DFT results

We ran r²SCAN+rVV10 on KNaTe3 (Pmmn) and found that its density is 4.47 g/cc, its energy relative to competing phases is 29 meV/atom and its atomisation energy per atom is 2.66 eV/atom.

We ran PBE, from the Fermi surface on SrAu2Bi2 (P21/m) and found that its ⟨ħω_p⟩ is 3.48 eV.

When TlAsTe2 (R-3m) is calculated with r²SCAN+rVV10, the density is 7.33 g/cc, the energy relative to competing phases is 18 meV/atom and the atomisation energy per atom is 2.73 eV/atom.

We ran r²SCAN on Li2AuSn (F-43m) and found that its V/N is 17.1 Å^3/atom. Experiment gives it a volume of 16.68 Å³/atom (diffraction).